| Formula | Symmetry | Theory | Result | expt. |
|---|---|---|---|---|
| Sr2InGaS5 | Cmc2_1 | HSE | ε_inf 5.26; refractive index n 2.29; birefringence Δn 0.097; sub-gap reflectivity R 0.154; electronic polarizability 29.5 Å³ per formula unit | - |
| ZnNi3O7 | R-3 | HSE | ε_inf 7.57; refractive index n 2.75; birefringence Δn 1.069; sub-gap reflectivity R 0.218; electronic polarizability 18.1 Å³ per formula unit | - |
| Li2PtO3 | C2/m | HSE | ε_inf 4.69; refractive index n 2.17; birefringence Δn 0.389; sub-gap reflectivity R 0.135; electronic polarizability 7.32 Å³ per formula unit | - |
| BiZrSbO6 | P-31c | r²SCAN | ε_inf 4.84; ionic part of the relative permittivity 35.8; refractive index n 2.20; birefringence Δn 0.083; sub-gap reflectivity R 0.141; electronic polarizability 16.8 Å³ per formula unit | - |
| Na2Ca3Al2F14 | I213 | r²SCAN | ε_inf 1.98; ionic part of the relative permittivity 5.05; refractive index n 1.41; birefringence Δn 0.000; sub-gap reflectivity R 0.028; electronic polarizability 15.6 Å³ per formula unit | - |
| AlTa(PO4)2(SO4) | Cc | r²SCAN | ε_inf 2.82; ionic part of the relative permittivity 5.32; refractive index n 1.68; birefringence Δn 0.042; sub-gap reflectivity R 0.064; electronic polarizability 20.3 Å³ per formula unit | - |
| Ba(IO3)2 | C2/c | r2SCANh | ε_inf 3.13; minimum optical phonon frequency at q = 0 48 cm^-1; maximum zone-center phonon frequency with LO-TO splitting 844 cm^-1 | - |
| 15R-carborundum | - | r²SCAN | ε_inf 6.61; ionic part of the relative permittivity 3.33; refractive index n 2.57; birefringence Δn 0.043; sub-gap reflectivity R 0.194; electronic polarizability 3.22 Å³ per formula unit | electronic permittivity 6.52 (15R, in the basal plane, 300 K), refractive index 2.6968 (15R, at 589 nm, along c, prism minimum deflection); SiC (15-layer polytype, R3m): size of the birefringence 0.0474 (doped, at 584 nm, interference fringes in a prism) |
| scandium orthoniobate (ScNbO4) | Pnc2 | HSE | ε_inf 4.61; refractive index n 2.15; birefringence Δn 0.106; sub-gap reflectivity R 0.133; electronic polarizability 9.14 Å³ per formula unit | - |
| CaB3O4(OH)3 | P2_1/c | HSE | ε_inf 2.55; refractive index n 1.60; birefringence Δn 0.052; sub-gap reflectivity R 0.053; electronic polarizability 9.86 Å³ per formula unit | - |
| Dy2CdS4 | Fd-3m | r2SCAN and r2SCAN+rVV10 | ε_inf 5.64; ionic part of the relative permittivity 7.65; refractive index n 2.37; birefringence Δn 0.000; sub-gap reflectivity R 0.166; electronic polarizability 25.4 Å³ per formula unit | - |
| chromium antimonate (CrSbO4) | Cmmm | HSE | ε_inf 4.40; refractive index n 2.10; birefringence Δn 0.170; sub-gap reflectivity R 0.126; electronic polarizability 8.22 Å³ per formula unit | - |